Computed values

1. Cs<sub>2</sub>PdH<sub>6</sub> (Fm-3m): GGA-PBEsol (remark: doubtful) hole effective mass (harmonic mean over directions) 1.756 m0
2. Ag3ScCl6 (R-3): r²SCAN conduction-band effective mass 3.50 m0
3. AuSn<sub>2</sub> (I4/mcm): r²SCAN Drude plasma frequency 6.95 eV, root-mean-square Fermi velocity 11.6 ×10⁵ m/s, ρ<sub>0λ</sub> product 12.3 ×10⁻¹⁶ Ω m², lowest free-carrier plasma energy 6.93 eV, highest plasma frequency ω<sub>p</sub> in any direction 6.98 eV, ρλ product along the best axis 12.3 ×10⁻¹⁶ Ω m²
4. HfGaS (P4/nmm): GGA-PBEsol c-axis resistivity–mean free path product 52.85 10⁻¹⁶ Ω m²
5. NiGaSn (Pnma), double counting: fixed, bands: pbesol, kelvin: 600: PBEsol+DMFT at 600 K with a fixed double counting share of the density of states projected onto magnetic ions at the poorer gap edge in dynamical mean-field theory (0 if there is no gap or a wide band sets it) 0.00 %
6. Ta6PtGa (Pm-3): r²SCAN elastic constant C<sub>11</sub> 404 GPa, elastic constant C<sub>12</sub> 125 GPa, elastic constant C<sub>44</sub> 80.0 GPa
7. molybdenum diphosphide (MoP<sub>2</sub>) (Cmc2<sub>1</sub>), arsenic replacing phosphorus (As<sub>P</sub>) (5-fold site), 6.25% As doping: r2SCAN+SOC average DOS within approximately ±0.4 eV of the Fermi level 0.168 states/eV per atom
8. ScInS<sub>3</sub> (Cmc2<sub>1</sub>), tin replacing indium (Sn<sub>In</sub>), at the allowed chemical potentials that minimize its formation energy: r2SCAN+rVV10 with HSE06 band edges formation energy at the VBM for charge state +1 -1.05 eV, formation energy at the VBM for charge state 0 0.74 eV, formation energy at the VBM for charge state -1 2.26 eV
9. Bi<sub>2</sub>OSe<sub>2</sub> (Cmc2<sub>1</sub>): r2SCAN+rVV10 mean net atomic charge of Bi from Bader analysis 1.44 e, mean net atomic charge of O from Bader analysis -1.22 e, mean net atomic charge of Se from Bader analysis -0.83 e
10. Co<sub>6</sub>NiPt<sub>12</sub> (R-3): r2SCAN+SOC spin magnetisation 0.77 T
11. K<sub>3</sub>LiPa<sub>2</sub>Se<sub>6</sub> (C2/m): r2SCAN+rVV10 shifted to the HSE06 gap static refractive index n(0) 2.16, electronic contribution to the dielectric constant 4.69, n(589 nm) 2.27, Δn(λ → ∞) 0.113, birefringence at 589 nm 0.146, threshold energy for direct absorption of 1 per micrometer 2.36 eV
12. Li<sub>2</sub>MnSiS<sub>4</sub> (Pna2<sub>1</sub>): r²SCAN E<sub>f</sub> -1.21 eV atom⁻¹
13. Bi<sub>2</sub>In<sub>2</sub>Sb<sub>2</sub>S<sub>9</sub> (C2/m): HSE06+D3(BJ) (remark: doubtful: it includes the strain energy of another functional's geometry) E<sub>f</sub> -0.50 eV atom⁻¹
14. Na<sub>2</sub>TcH<sub>9</sub> (P-62m): r²SCAN energy above the ground-state hull 0.0 meV atom⁻¹, cohesion energy 2.68 eV atom⁻¹, density ρ 2.33 g cm⁻³
15. Hf2ZrNi4As4 (I-42m): r2SCAN+rVV10 E<sub>f</sub> -0.78 eV atom⁻¹
16. Ba<sub>2</sub>HfSe<sub>2</sub>S<sub>2</sub> (I4/mmm), potassium replacing barium (K<sub>Ba</sub>), at the allowed chemical potentials that minimize its formation energy: r2SCAN+rVV10 with HSE06 band edges (remark: further charges may be stable) defect formation energy at mid-gap 0.42 eV
17. CaZr<sub>2</sub>Co<sub>2</sub> (I4/mmm): r²SCAN lowest zone-center optical phonon frequency (negative if imaginary) 114.2 cm⁻¹
18. MgInAlSe<sub>4</sub> (I-4), +1.5% (110) biaxial strain: HSE calculated energy band gap 2.76 eV
19. TaAl (P213): TM V/N 16.9 Å^3/atom
20. glassy (SiO<sub>2</sub>)<sub>0.714</sub>(Al<sub>2</sub>O<sub>3</sub>)<sub>0.099</sub>(TiO<sub>2</sub>)<sub>0.187</sub>: r2SCAN+rVV10 (remark: a learned potential made the glass) density ρ 2.563 g cm⁻³, E 76.319 GPa, average number of nearest neighbors per cation 4.153, average bond distance 1.686 angstrom, formation energy per atom -3.040 eV atom⁻¹
21. Zr<sub>5</sub>Co (Cmmm): GGA-PBEsol V/N 20.0 Å^3/atom
22. UBN (Cmcm): r²SCAN V/N 11.9 Å^3/atom [expt.: volume = 11.75 Å³/atom (diffraction)]
23. C<sub>10</sub>H<sub>10</sub>ClFN<sub>2</sub>OS (P-1): r2SCAN+rVV10 shifted to the HSE06 gap threshold energy for direct absorption of 1 per micrometer 3.71 eV, calculated onset–gap separation (E<sub>onset</sub> − E<sub>gap</sub>) 0.03 eV, threshold energy for direct absorption of 10 per micrometer 3.88 eV, α<sub>direct</sub> at λ = 589 nm 0.00 per μm, ideal solar cell efficiency η (thickness L = 0.5 μm, direct absorption) 0.5 %
24. magnesium dodecahydro-closo-dodecaborate (MgB<sub>12</sub>H<sub>12</sub>) (Cc): r2SCAN+rVV10 avg. Bader vol. (Mg) 6.1 Å3, avg. Bader vol. (B) 6.6 Å3, avg. Bader vol. (H) 9.9 Å3
25. Fm-3m PrN(100) on F-43m CdSe(110): r2SCAN+rVV10 interfacial work of separation 0.660 J/m², closest atomic contact across the interface 2.28 angstrom, interface dipole barrier -1.87 eV
26. Y<sub>2</sub>CuCo<sub>3</sub>Ge<sub>4</sub> (P-4m2), neutral cobalt vacancy (V<sub>Co</sub>) (5-fold site), calculated in a cell of 30 atoms: GGA-PBEsol average DOS within approximately ±0.4 eV of the Fermi level 0.714 states/eV per atom, spin polarization near the Fermi level -9.22 %, largest on-site spin moment 0.721 μ_B
27. CaRhIrSi<sub>2</sub> (I-4m2): r²SCAN ε″ (interband, 0.5 eV) 10, ε″ (interband, 0.75 eV) 17, ε″ (interband, 1 eV) 32, ε″ (interband, 1.25 eV) 19, ε″ (interband, 1.5 eV) 17, ε″ (interband, 2 eV) 16
28. Sc<sub>8</sub>C<sub>3</sub>NSe<sub>3</sub> (R-3m): r²SCAN (remark: metallic, and in good metals electrons carry most of the heat) K/μ 1.40, v<sub>l</sub> 7.25 km/s, transverse sound velocity 4.38 km/s, Debye-averaged speed of sound 4.85 km/s, Θ<sub>D</sub> 565 K, amorphous limit of the lattice thermal conductivity 1.4 W/(m K)
29. CdMn<sub>2</sub>SnO<sub>6</sub> (R3): LDA net magnetization 0.80 μB per atom
30. lithium tetrachloroaluminate (LiAlCl<sub>4</sub>) (P2<sub>1</sub>/c), free holes: r2SCAN+SOC (remark: The holes are so heavy that they may hop rather than move in bands, which the calculation assumes) (S²σ/τ)_max at T = 300 K 6.0 ×10¹⁰ W/(m K² s)
31. Ba3Zr2O7 (I4/mmm): r²SCAN average on-site force constant of Ba 97 N/m, average on-site force constant of Zr 345 N/m, average on-site force constant of O 142 N/m
32. Cd<sub>5</sub>S<sub>4</sub>Te (I-4): PET-OMat-S+D3(BJ) (machine-learned potential) lowest zone-center optical phonon frequency (negative if imaginary) 45.01 cm⁻¹, κ<sub>l</sub>,avg (300 K) 4.466 W/(m K), basal-plane (⊥ c) lattice thermal conductivity at T = 300 K 4.617 W/(m K), c-axis κ<sub>lat</sub> at 300 K 4.163 W/(m K), average κ<sub>L</sub> at 300 K (isotopically pure) 4.540 W/(m K)